DFT results

According to PBE+U, monoclinic magnesium tungstate has an orientation-averaged shear modulus G of 62.3 GPa, a Young's modulus of a randomly oriented polycrystal of 162 GPa, a Poisson's ratio (polycrystalline average) of 0.298, an elastic stiffness c11 of 210 GPa, an elastic stiffness c12 of 88.8 GPa and an elastic stiffness c13 of 91.9 GPa.
According to LAK, hafnium tin carbide MAX phase has an orientation-averaged shear modulus G of 93.6 GPa, a Young's modulus of a randomly oriented polycrystal of 231 GPa, a Poisson's ratio (polycrystalline average) of 0.232, an elastic stiffness c11 of 254 GPa, an elastic stiffness c12 of 65.1 GPa and an elastic stiffness c13 of 98.8 GPa. Measurements on Hf2SnC (P63/mmc) find a Young's modulus of 237 GPa.